Calculated properties

PBEsol, quasi-harmonic to first order, at constant pressure run on Zr3Ir2Al [Fd-3m] finished: constant-pressure heat capacity at 300 K calculated with PBEsol = 145.8 J/(mol K)
r²SCAN, harmonic, at constant volume run on Mg3Sc2Si3O12 [Pnma] finished: r2SCAN harmonic phonon heat capacity at 298 K = 334 J/(mol K)
DFT (PBEsol) run on zircon-type LuVO4 [I4_1/amd] finished: mean coefficient of linear thermal expansion at T = 300 K = 3.868 ppm/°C, macroscopic Grüneisen parameter at 300 K = 0.694, CP(T = 300 K) = 112.20 J/(mol K), third-law entropy at 298.15 K = 122.40 J/(mol K); vs measured: linear thermal expansion coefficient 6.34 10⁻⁶/K (zircon, 298 to 1273 K, average over axes, high-temperature XRD)
DFT (PBEsol) run on rock salt NaBr finished: mean coefficient of linear thermal expansion at T = 300 K = 38.79 ppm/°C, macroscopic Grüneisen parameter at 300 K = 1.661, CP(T = 300 K) = 51.36 J/(mol K), third-law entropy at 298.15 K = 85.72 J/(mol K); vs measured: linear thermal expansion coefficient 42 10⁻⁶/K (300 K), Grüneisen parameter 1.672 (rock salt, 300 K), heat capacity 51.4 J/(mol K) (298.15 K, evaluated compilation), standard entropy 86.82 J/(mol K) (B1, 298 K)